Re (0001)/NbC (001) / r2SCAN+rVV10 / separation work 3.69 J/m2 / metal–substrate work of adhesion Wa (not exceeding 2σ_metal) 3.69 J/m2 / θc 81 ° / interfacial spacing d 1.54 Å
CoCd2As2O8 (#2) / PBEsol+DMFT / largest screened d-shell local moment in the paramagnetic phase 2.875 μB / maximum equal-time d-shell moment 2.900 μB
ZrTiO4 (I41md), at 3 GPa / PET-OMAD-S+D3(BJ) (machine-learned potential) / cell volume per atom 11.2 Å³/atom
CuSc4S2 (#63) / r²SCAN / interband contribution to ε2 at 0.5 eV 45 / interband contribution to ε2 at 0.75 eV 34 / interband contribution to ε2 at 1 eV 31 / interband contribution to ε2 at 1.25 eV 22 / interband contribution to ε2 at 1.5 eV 17 / interband contribution to ε2 at 2 eV 11
CaIn5Ga (P4/mmm) / r²SCAN / bare conduction-electron plasma energy Ep 6.49 eV / minimum Drude plasma frequency over polarization directions 6.26 eV / ħω of the lowest plasmon 11.44 eV / Q_LSP (−ε′/ε″) at 633 nm 0.89 / solar absorptance αs (opaque) 22 % / light transmittance τv of a 10 nm layer 18 %
Al2GeS (I-42d) / r²SCAN / Al-projected mean phonon frequency 280 cm-1 / Ge-projected mean phonon frequency 178 cm-1 / S-projected mean phonon frequency 244 cm-1
A15 IrNb3, -2.4% isotropic strain within the (111) plane / PBEsol / mean density of states in a window of roughly ±0.2 eV centred on EF 0.691 states/eV per atom / strain energy Es 21.90 meV/atom / average in-plane stress (tensile positive) -8.930 GPa
MnSc2S4 (#227) / r2SCAN+rVV10 (remark: not the ground state) / largest local magnetic moment (spin contribution) 4.345 μB [lab value: ordered moment = 5.27 μB (cubic spinel, single crystal, for Mn, 1.38 K, single-crystal neutron diffraction refinement)]
Ni4SrGe4 (#87) / r²SCAN / shortest Ni–Ge bond length 2.33 Å / shortest Sr–Ni bond length 3.10 Å
GaZnAu6 (#65) / vdW-DF3-opt2 (remark: doubtful: it includes the strain energy of another functional's geometry) / energy relative to the ordered Fmmm structure -0.583 meV/atom
YMgNO (#123) / r²SCAN / electron band mass 0.30 mₑ
RuCrTi2 (#123) / r²SCAN / DOS at EF 0.92 per eV per atom
Ga4CaO7 (#15) / r²SCAN / energy above the convex hull 0.0 meV/atom / crystal binding energy relative to isolated atoms 5.08 eV atom⁻¹ / mass per unit volume 4.41 g/cm3
BiSnIn14 (#123) / r²SCAN / G-modulus 3.3 GPa / tensile modulus 9.7 GPa / lateral contraction ratio ν 0.46 / mass per unit volume 7.47 g/cm3 / K 40.5 GPa / elastic anisotropy (universal index) 5.5
Al5AgNi4 (#123) / r²SCAN / G-modulus 71.5 GPa / tensile modulus 186 GPa / lateral contraction ratio ν 0.30 / mass per unit volume 6.29 g/cm3 / K 154 GPa / elastic anisotropy (universal index) 1.3
LaCa2SbO6 (#14) / r²SCAN / dω_max/dP 5.8 cm-1/GPa / Grüneisen parameter of the highest-frequency mode 1.08 / lowest Grüneisen parameter among modes from 50 cm-1 upward -1.6 / K 130 GPa